Computed values

compound & symmetry & case & functional & remark & result & observed \\
\hline
InO glass (atomic ratio In:O = 40:60) & - & Se substitutional on In (Se$_{In}$), mean across sites & DFT-HSE06 & this method missed its lab check; a learned potential made the glass; often inside a band & vertical level above valence band (charge +2 to +3) -0.49 eV; vertical level below conduction band (charge +2 to +3) 2.60 eV & - \\
bilayer with MoSTe on top of WSSe & - & - & HSE06 with r2SCAN's spin-orbit shift & - & calculated lower sheet's gap 1.90 eV; calculated upper sheet's gap 1.49 eV & - \\
C$_{8}$H$_{11}$NO$_{7}$ & #2 & - & r2SCAN+rVV10 & - & elastic constant (C11) 26.2 GPa; elastic constant (C12) 7.7 GPa; elastic constant (C13) 11.7 GPa; elastic constant (C22) 53.9 GPa; elastic constant (C23) 34.7 GPa; elastic constant (C33) 92.1 GPa & - \\
Sr2CaP2 & Cmc21 & at 300 K & r2SCAN+rVV10 & - & frequency below which heat is carried in 100 nm grains (50%) 47 cm-1; frequency below which heat is carried in 100 nm grains (90%) 172 cm-1 & - \\
vaterite-type YBO3 & C2/c & (31-1) surface & DFT-r2SCAN & - & surface energy 0.93 J/m² & - \\
beta-zirconium monosilicide & #63 & - & DFT-HSE06 & without LO-TO splitting & highest zone-center phonon frequency 404 cm⁻¹ & - \\
Ta2NiBe3 & R-3m & (10-11) surface & DFT-r2SCAN & - & surface energy 2.79 J/m² & - \\
Ca-Cu-Zn compound Ca$_{2}$CuZn$_{3}$ & #166 & - & DFT-HSE06 & - & density of states within about 0.2 eV of the Fermi level 0.463 states/eV per atom & - \\
MnAm2O2Se2 & P-4m2 & - & DFT-r2SCAN & - & cohesive energy 4.94 eV/atom; density 8.68 g/cm³; formation energy with spin-orbit coupling -2.337 eV/atom & - \\
LaTiAlO$_{x}$ glass (La:Ti:Al = 42:38:20) & - & - & DFT-r2SCAN & a learned potential made the glass & static dielectric constant 20.4 & - \\
NaAg(NO$_{3}$)$_{2}$ & #15 & - & DFT-r2SCAN & - & nearest neighbours (N–O) 1.25 Å; nearest neighbours (Na–O) 2.35 Å; nearest neighbours (Ag–O) 2.41 Å & - \\
Mg$_{2}$CrO$_{2}$(BO$_{3}$) & #55 & - & r2SCAN+U & - & elastic constant (C11) 350 GPa; elastic constant (C12) 108 GPa; elastic constant (C13) 89.5 GPa; elastic constant (C22) 402 GPa; elastic constant (C23) 70.8 GPa; elastic constant (C33) 301 GPa & - \\
scheelite-type LiBiF$_{4}$ & - & - & DFT-r2SCAN & - & mean Bader charge (Li) 0.92 e; mean Bader charge (Bi) 2.29 e; mean Bader charge (F) -0.80 e & - \\
C$_{10}$H$_{10}$Br$_{6}$IN$_{2}$P & #12 & - & HSE06+D3(BJ) & - & calculated smallest direct gap 1.745 eV & - \\
silver copper magnesium fluoride AgCuMgF6 & P-31c & - & r2SCAN shifted to the HSE06 gap & - & calculated onset above band gap 0.00 eV; onset of direct absorption at 10 per μm 1.33 eV & - \\
ZnBe$_{3}$Te$_{4}$ (zinc beryllium telluride) & #31 & - & DFT-r2SCAN & - & density 5.21 g/cm³; energy above competing phases 13 meV/atom; cohesive energy 3.22 eV/atom & - \\
NiAs-type barium oxide & - & - & DFT-PBEsol & doubtful: two programs disagree under PBEsol & lattice thermal conductivity along the c axis at 300 K 4.821 W/(m K) & BaO (Fm-3m): thermal conductivity 3 W/(m K) (300 K, experimental value quoted from Landolt-Börnstein) \\
wurtzite BAs & P63mc & - & DFT-r2SCAN & - & quadrupole coupling size (As) 9.69 MHz; highest NQR line (As) 4.84 MHz & - \\
zinc-blende magnesium selenide & #216 & - & DFT-r2SCAN & - & electronic permittivity 4.24; lowest optical vibration at Γ 274 cm⁻¹; highest vibration at Γ, with the longitudinal shift 343 cm⁻¹ & MgSe (rock-salt, Fm-3m): electronic permittivity 5.95 \\
AuAlS$_{2}$ (gold aluminum sulfide) & #194 & temperature: 600 K & DFT-r2SCAN & - & median free path (heat carriers) 25 nm; median speed (heat carriers) 3.4 km/s; median lifetime (heat carriers) 7.8 ps & - \\
Ba2LuWO6 & R-3m & - & r2SCAN+U & - & net magnetic moment 0.00 μB per atom & - \\
Ge–Te–Se glass (38 at.% Ge, 34 at.% Te and 28 at.% Se) & - & - & r2SCAN with HSE06's shift & a learned potential made the glass & refractive index at 1550 nm 3.563 & - \\
Nb$_{2}$FeSi$_{2}$ (niobium iron silicide) & #12 & - & DFT-HSE06 & - & calculated band gap 0.00 eV & - \\
Rb-Au-Sn compound Rb$_{3}$AuSn$_{4}$ & #59 & - & DFT-r2SCAN & - & bulk modulus 16 GPa & - \\